{"formula": "V₃OF₁₁", "sg": "Pc", "xc": "r²SCAN+U+rVV10", "Pugh's ductility index (B/G)": 1.27, "longitudinal wave velocity [km s⁻¹]": 4.02, "sound velocity vT (shear mode) [km s⁻¹]": 2.49, "Debye sound velocity vD [km s⁻¹]": 2.75, "Debye temperature [K]": 356, "minimum lattice thermal conductivity [W/m·K]": 0.95}
{"formula": "intermetallic FeIr₅", "sg": "Cm", "xc": "r²SCAN", "remark": "metallic, and in good metals electrons carry most of the heat", "Pugh's ductility index (B/G)": 2.23, "longitudinal wave velocity [km s⁻¹]": 5.11, "sound velocity vT (shear mode) [km s⁻¹]": 2.70, "Debye sound velocity vD [km s⁻¹]": 3.02, "Debye temperature [K]": 374, "minimum lattice thermal conductivity [W/m·K]": 1.0}
{"formula": "Ti₅SiSb₂", "sg": "I4/mcm", "xc": "r²SCAN", "remark": "metallic, and in good metals electrons carry most of the heat", "Pugh's ductility index (B/G)": 1.80, "longitudinal wave velocity [km s⁻¹]": 6.09, "sound velocity vT (shear mode) [km s⁻¹]": 3.44, "Debye sound velocity vD [km s⁻¹]": 3.83, "Debye temperature [K]": 441, "minimum lattice thermal conductivity [W/m·K]": 1.1}
{"formula": "La₂Ir₂Si₂C", "sg": "C2/m", "xc": "r²SCAN", "remark": "metallic, and in good metals electrons carry most of the heat", "Pugh's ductility index (B/G)": 1.82, "longitudinal wave velocity [km s⁻¹]": 4.57, "sound velocity vT (shear mode) [km s⁻¹]": 2.57, "Debye sound velocity vD [km s⁻¹]": 2.86, "Debye temperature [K]": 318, "minimum lattice thermal conductivity [W/m·K]": 0.75}
{"formula": "ScNiRhSi₂ (scandium nickel rhodium silicide)", "sg": "I4̄m2", "xc": "r²SCAN", "remark": "metallic, and in good metals electrons carry most of the heat", "Pugh's ductility index (B/G)": 2.16, "longitudinal wave velocity [km s⁻¹]": 6.66, "sound velocity vT (shear mode) [km s⁻¹]": 3.56, "Debye sound velocity vD [km s⁻¹]": 3.98, "Debye temperature [K]": 485, "minimum lattice thermal conductivity [W/m·K]": 1.3}
{"formula": "intermetallic Ca₂Pd₅Zn₄", "sg": "Fmmm", "xc": "r²SCAN", "remark": "metallic, and in good metals electrons carry most of the heat", "Pugh's ductility index (B/G)": 2.77, "longitudinal wave velocity [km s⁻¹]": 4.30, "sound velocity vT (shear mode) [km s⁻¹]": 2.12, "Debye sound velocity vD [km s⁻¹]": 2.38, "Debye temperature [K]": 268, "minimum lattice thermal conductivity [W/m·K]": 0.68}
{"formula": "KHAs₂O₆", "sg": "P2₁/c", "xc": "r²SCAN", "Pugh's ductility index (B/G)": 2.06, "longitudinal wave velocity [km s⁻¹]": 4.37, "sound velocity vT (shear mode) [km s⁻¹]": 2.37, "Debye sound velocity vD [km s⁻¹]": 2.64, "Debye temperature [K]": 331, "minimum lattice thermal conductivity [W/m·K]": 0.90}
{"formula": "SrAu₄Te (strontium gold telluride)", "sg": "F4̄3m", "xc": "r²SCAN", "remark": "metallic, and in good metals electrons carry most of the heat", "Pugh's ductility index (B/G)": 4.09, "longitudinal wave velocity [km s⁻¹]": 3.12, "sound velocity vT (shear mode) [km s⁻¹]": 1.34, "Debye sound velocity vD [km s⁻¹]": 1.51, "Debye temperature [K]": 161, "minimum lattice thermal conductivity [W/m·K]": 0.41}
{"formula": "ScHfGe₄ (scandium hafnium germanide)", "sg": "Amm2", "xc": "r²SCAN", "remark": "metallic, and in good metals electrons carry most of the heat", "Pugh's ductility index (B/G)": 1.39, "longitudinal wave velocity [km s⁻¹]": 5.01, "sound velocity vT (shear mode) [km s⁻¹]": 3.03, "Debye sound velocity vD [km s⁻¹]": 3.35, "Debye temperature [K]": 380, "minimum lattice thermal conductivity [W/m·K]": 0.89}
{"formula": "Sr₂MnFeO₆ (strontium manganese iron oxide)", "sg": "Fm3̄m", "xc": "r²SCAN+U", "remark": "metallic, and in good metals electrons carry most of the heat", "Pugh's ductility index (B/G)": 1.48, "longitudinal wave velocity [km s⁻¹]": 7.12, "sound velocity vT (shear mode) [km s⁻¹]": 4.24, "Debye sound velocity vD [km s⁻¹]": 4.70, "Debye temperature [K]": 622, "minimum lattice thermal conductivity [W/m·K]": 1.7}
{"formula": "AgGaSnSe₄ (silver gallium tin selenide)", "sg": "I4̄", "xc": "r²SCAN+rVV10", "Pugh's ductility index (B/G)": 2.18, "longitudinal wave velocity [km s⁻¹]": 3.21, "sound velocity vT (shear mode) [km s⁻¹]": 1.71, "Debye sound velocity vD [km s⁻¹]": 1.91, "Debye temperature [K]": 190, "minimum lattice thermal conductivity [W/m·K]": 0.41}
{"formula": "LaAlGe", "sg": "I41md", "xc": "r²SCAN", "remark": "metallic, and in good metals electrons carry most of the heat", "Pugh's ductility index (B/G)": 1.42, "longitudinal wave velocity [km s⁻¹]": 5.12, "sound velocity vT (shear mode) [km s⁻¹]": 3.08, "Debye sound velocity vD [km s⁻¹]": 3.41, "Debye temperature [K]": 354, "minimum lattice thermal conductivity [W/m·K]": 0.76, "measured": "Debye temperature = 436 K (LaPtSi-type tetragonal, calorimetric, heat capacity)"}
{"formula": "Pd₁₇In₄Se₄ (palladium indium selenide)", "sg": "I4/m", "xc": "r²SCAN", "remark": "metallic, and in good metals electrons carry most of the heat", "Pugh's ductility index (B/G)": 3.01, "longitudinal wave velocity [km s⁻¹]": 3.87, "sound velocity vT (shear mode) [km s⁻¹]": 1.85, "Debye sound velocity vD [km s⁻¹]": 2.09, "Debye temperature [K]": 242, "minimum lattice thermal conductivity [W/m·K]": 0.64}
{"formula": "Co₂V₂O₅(SeO₃)₂", "sg": "P2₁/m", "xc": "r²SCAN+U", "Pugh's ductility index (B/G)": 1.67, "longitudinal wave velocity [km s⁻¹]": 5.23, "sound velocity vT (shear mode) [km s⁻¹]": 3.02, "Debye sound velocity vD [km s⁻¹]": 3.35, "Debye temperature [K]": 423, "minimum lattice thermal conductivity [W/m·K]": 1.1}
{"formula": "BaYSi₄N₇", "sg": "P6₃mc", "xc": "r²SCAN", "Pugh's ductility index (B/G)": 1.56, "longitudinal wave velocity [km s⁻¹]": 8.55, "sound velocity vT (shear mode) [km s⁻¹]": 5.02, "Debye sound velocity vD [km s⁻¹]": 5.57, "Debye temperature [K]": 723, "minimum lattice thermal conductivity [W/m·K]": 2.0}
{"formula": "Na₂TiF₆ (sodium titanium fluoride)", "sg": "P321", "xc": "r²SCAN", "Pugh's ductility index (B/G)": 2.49, "longitudinal wave velocity [km s⁻¹]": 4.38, "sound velocity vT (shear mode) [km s⁻¹]": 2.24, "Debye sound velocity vD [km s⁻¹]": 2.51, "Debye temperature [K]": 312, "minimum lattice thermal conductivity [W/m·K]": 0.86}
{"formula": "intermetallic Mo₄Ru", "sg": "C2/m", "xc": "r²SCAN", "remark": "metallic, and in good metals electrons carry most of the heat", "Pugh's ductility index (B/G)": 2.43, "longitudinal wave velocity [km s⁻¹]": 6.36, "sound velocity vT (shear mode) [km s⁻¹]": 3.28, "Debye sound velocity vD [km s⁻¹]": 3.67, "Debye temperature [K]": 441, "minimum lattice thermal conductivity [W/m·K]": 1.2}
{"formula": "CaCoGa", "sg": "P4/nmm", "xc": "r²SCAN", "remark": "metallic, and in good metals electrons carry most of the heat", "Pugh's ductility index (B/G)": 1.39, "longitudinal wave velocity [km s⁻¹]": 4.69, "sound velocity vT (shear mode) [km s⁻¹]": 2.84, "Debye sound velocity vD [km s⁻¹]": 3.14, "Debye temperature [K]": 344, "minimum lattice thermal conductivity [W/m·K]": 0.78}
{"formula": "intermetallic Ti₄Mo₃Pd", "sg": "Pmmm", "xc": "r²SCAN", "remark": "metallic, and in good metals electrons carry most of the heat", "Pugh's ductility index (B/G)": 3.60, "longitudinal wave velocity [km s⁻¹]": 5.62, "sound velocity vT (shear mode) [km s⁻¹]": 2.53, "Debye sound velocity vD [km s⁻¹]": 2.86, "Debye temperature [K]": 340, "minimum lattice thermal conductivity [W/m·K]": 0.95}
{"formula": "CuMgRhO₄ (copper magnesium rhodium oxide)", "sg": "Imma", "xc": "r²SCAN", "Pugh's ductility index (B/G)": 3.03, "longitudinal wave velocity [km s⁻¹]": 6.70, "sound velocity vT (shear mode) [km s⁻¹]": 3.21, "Debye sound velocity vD [km s⁻¹]": 3.61, "Debye temperature [K]": 487, "minimum lattice thermal conductivity [W/m·K]": 1.5}
{"formula": "NaBaVF₆ (sodium barium vanadium fluoride)", "sg": "P312", "xc": "r²SCAN+U", "Pugh's ductility index (B/G)": 2.78, "longitudinal wave velocity [km s⁻¹]": 4.58, "sound velocity vT (shear mode) [km s⁻¹]": 2.26, "Debye sound velocity vD [km s⁻¹]": 2.53, "Debye temperature [K]": 297, "minimum lattice thermal conductivity [W/m·K]": 0.78}
{"formula": "calcium ferrite-type SrSc₂O₄", "xc": "r²SCAN", "Pugh's ductility index (B/G)": 1.72, "longitudinal wave velocity [km s⁻¹]": 7.74, "sound velocity vT (shear mode) [km s⁻¹]": 4.43, "Debye sound velocity vD [km s⁻¹]": 4.92, "Debye temperature [K]": 632, "minimum lattice thermal conductivity [W/m·K]": 1.7}
{"formula": "La6AuTe2", "sg": "P-62m", "xc": "r²SCAN+rVV10", "remark": "metallic, and in good metals electrons carry most of the heat", "Pugh's ductility index (B/G)": 1.76, "longitudinal wave velocity [km s⁻¹]": 3.36, "sound velocity vT (shear mode) [km s⁻¹]": 1.91, "Debye sound velocity vD [km s⁻¹]": 2.12, "Debye temperature [K]": 200, "minimum lattice thermal conductivity [W/m·K]": 0.40}
{"formula": "intermetallic Y₂PdAl₈", "sg": "P4/mmm", "xc": "r²SCAN", "remark": "metallic, and in good metals electrons carry most of the heat", "Pugh's ductility index (B/G)": 1.32, "longitudinal wave velocity [km s⁻¹]": 6.67, "sound velocity vT (shear mode) [km s⁻¹]": 4.10, "Debye sound velocity vD [km s⁻¹]": 4.52, "Debye temperature [K]": 509, "minimum lattice thermal conductivity [W/m·K]": 1.2}